Computed values

| Formula | Space group | System | Functional | Remark | Result | experimental value |
|---|---|---|---|---|---|---|
| Li2HgSiTe4 | I-4 | wavelength: 10600 | at 10600 nm, r2SCAN carried to HSE06's gap by Miller's rule | - | largest effective NLO coefficient among phase-matching directions at 10600 nm 39.03 pm/V; phase-matched figure of merit d_eff²/n³ at 10600 nm 99.431 pm²/V²; Kurtz–Perry effective NLO coefficient dKP at a fundamental wavelength of 10600 nm 38.93 pm/V; maximum SHG coefficient d for parallel pump and harmonic polarizations at 10600 nm 53.19 pm/V | - |
| NiBrI | R3m | - | rev-vdW-DF2 | - | volume 25 Å^3/atom | - |
| ordered In₀.₅Al₀.₅As₀.₅P₁.₅ | P3m1 | - | DFT-r2SCAN | doubtful | DOS within ~0.2 eV of EF 0.160 states/eV per atom | - |
| Lu₂PuB₂ | P6̄m2 | - | DFT-PBE | - | largest atomic magnetic moment 5.17 Bohr magnetons; net magnetization 0.00 T; magnitude of the spin polarization at the Fermi level 0.0 %; E(lowest non-FM order) − E(FM) -56 meV per magnetic atom | - |
| LiHgBS₃ | Cc | - | r2SCAN+rVV10 | - | density 4.28 g/cm³; energy relative to competing phases 37 meV per atom; cohesive energy 3.65 eV atom⁻¹ | - |
| NaAg₂ | Fd3̄m | - | DFT-r2SCAN | - | minimum over directions of the r2SCAN phonon-limited resistivity ρ at 300 K 6.08 μΩ-cm; resistivity anisotropy ρ_max/ρ_min (r2SCAN) 1; r2SCAN electron-phonon resistivity at 77 K in the Ziman approximation 1.27 μΩ-cm; phonon-limited (1/ρ)(dρ/dT) at T = 300 K from r2SCAN 0.344 % per K; Drude momentum relaxation time at T = 300 K calculated with r²SCAN 21.6 fs; r2SCAN plasma frequency 6.11 eV | - |
| (001) CsGaS₂-mC16 surface | - | 11.0 Å film | DFT-r2SCAN | - | surface ionization energy 5.5 eV | - |
| sodium telluride (Na₂Te) | Fm3̄m | +0.8% uniaxial strain along [110] | HSE06@PBE | - | calculated lowest direct bandgap 2.817 eV | - |
| anatase (titanium dioxide) | - | +2% biaxial strain in the (001) plane | DFT-PBEsol | without LO-TO splitting | ω_max(Γ) 574 1/cm | unstrained TiO2 (anatase, I41/amd): highest zone-centre phonon = 639 cm⁻¹ (powder, Raman) |
| NaCl-type calcium sulfide | - | +1% uniaxial strain along [001] | PBEsol+D3 | - | hole eff. mass (directional harmonic avg.) 0.459 m₀ | - |
| NaCuTe₂ | I4̄m2 | - | r2SCAN+rVV10 | - | volume 26 Å^3/atom | - |
| zincblende Si₀.₅Ge₀.₅ | F4̄3m | - | B3LYP | - | calculated energy gap 1.8 eV | Si0.5Ge0.5 (alloy, amorphous): optical gap = 1.43 eV (film, hydrogenated a-Si,Ge:H, about 50 at.% Ge, magnetron sputtered, Tauc plot) |
| CdCl2-type cobalt chloride | - | isolated sheet, 2 layers | vdW-DF-cx | - | cleavage energy Ecl 0.3 J m-2 | - |
| (111) SrSn surface | Cmcm | - | DFT-PBE | - | work function φ 3.3 eV | - |
| CsAgTe | P6₃/mmc | - | r2SCAN+rVV10 | - | formation energy -0.8 eV atom⁻¹ | - |
| antimony(III) oxyfluoride (SbOF) | Aem2 | - | DFT-PBE | - | magnetization M 0.0 μ_B/atom | - |